Computed values

kesterite Cu₂ZnSnS₄ / rev-vdW-DF2 / heat of formation -0.50 eV/atom [measured: formation enthalpy -468 kJ/mol, or -0.606 eV per atom (at 298 K, by reaction calorimetry from simple sulphides)]
Hf₂NbSn (space group #123) / DFT (r2SCAN) / heat of formation -0.28 eV/atom
Cs2KNp3O12 (space group R-3m) / DFT (r2SCAN) / heat of formation -2.62 eV/atom
Pd3InSi4 (space group Cm) / DFT (r2SCAN) / heat of formation -0.34 eV/atom